{"compound": "KHBr₂", "space_group": "I4/mcm, #140", "system": "+1.5% shear strain between [001] and [100]", "method": "evGW0@r2SCAN", "computed E_g [eV]": 7.27}
{"compound": "YFeO₄", "space_group": "I4₁/amd, #141", "method": "HSE06", "computed E_g [eV]": 1.56}
{"compound": "GaY₂N₃", "space_group": "Amm2, #38", "method": "r²SCAN", "computed E_g [eV]": 0.56}
{"compound": "CuAlSSe", "space_group": "I2₁2₁2₁, #24", "method": "r²SCAN", "computed E_g [eV]": 1.82}
{"compound": "AgCu₃", "space_group": "C2/m, #12", "system": "+1.2% biaxial strain in the (001) plane", "method": "r²SCAN", "computed E_g [eV]": 0.00}
{"compound": "Ca₄SeTe₃", "space_group": "Cmmm, #65", "system": "-3% uniaxial strain along [010]", "method": "HSE06", "computed E_g [eV]": 2.25}
{"compound": "CaLa₂ThN₄", "space_group": "I4/mmm, #139", "system": "(100) face, 5.1 Å film", "method": "HSE06", "computed E_g [eV]": 1.72}
{"compound": "Ca₄Fe", "space_group": "Pm-3m, #221", "system": "on the lattice of Ca4Pt", "method": "HSE06", "computed E_g [eV]": 0.00}
{"compound": "CaAg₃Ga₂", "space_group": "Cmmm, #65", "method": "HISS", "computed E_g [eV]": 0.00}
{"compound": "DyCuOSe", "space_group": "P4/nmm, #129", "method": "HSE06", "remark": "4f levels left out", "computed E_g [eV]": 2.40}
{"compound": "ZnAc₂O₄", "space_group": "I4/mmm, #139", "method": "r2SCANh", "computed E_g [eV]": 2.14}
{"compound": "Sr₂GaSbO₆", "space_group": "P2₁/c, #14", "method": "r²SCAN", "computed E_g [eV]": 2.27, "experiment": "Sr2GaSbO6 (B-site ordered tetragonal double perovskite, I4/m): band gap = 3.83 eV (powder, 300 K, diffuse reflectance)"}
{"compound": "Ca₃Si₄", "space_group": "Immm, #71", "method": "r²SCAN", "computed E_g [eV]": 0.00, "experiment": "Ca3Si4 (P63/m): band gap = 0.63 eV (indirect; film composition close to Ca3Si4)"}
{"compound": "RaMgAsH", "space_group": "P3m1, #156", "method": "PBEsol", "computed E_g [eV]": 1.69}
{"compound": "LaIrPO", "space_group": "P4/nmm, #129", "method": "HSE06", "computed E_g [eV]": 0.00}
{"compound": "Gd₂(BO₃)F₃", "space_group": "P2₁/c, #14", "method": "HSE06", "computed E_g [eV]": 7.37}
{"compound": "HgInPb", "space_group": "C2/m, #12", "method": "r²SCAN", "computed E_g [eV]": 0.00}
{"compound": "BaHfGe₂O₇", "space_group": "C2, #5", "method": "HSE06", "computed E_g [eV]": 5.49}
{"compound": "Na₃Pu₃TaS₈", "space_group": "R-3m, #166", "method": "HSE06", "computed E_g [eV]": 0.30}
{"compound": "Li₃VS₄", "space_group": "P-43m, #215", "method": "DD-RSH-CAM", "computed E_g [eV]": 5.02}
{"compound": "Sc4AsSe4", "space_group": "C2/m", "system": "on the lattice of Sc4AsTe4", "method": "HSE06", "computed E_g [eV]": 0.00}
{"compound": "molybdic oxide (MoO₃)", "space_group": "P2₁/c, #14", "method": "HSE06", "computed E_g [eV]": 3.31, "experiment": "MoO3 (Pnma): band gap = 2.9 eV (direct)"}
{"compound": "In₈PAs₅Sb₂", "space_group": "R3m, #160", "method": "HSE06", "computed E_g [eV]": 0.00}
{"compound": "ZrTiSbAs", "space_group": "P-6m2, #187", "method": "r²SCAN", "computed E_g [eV]": 0.00}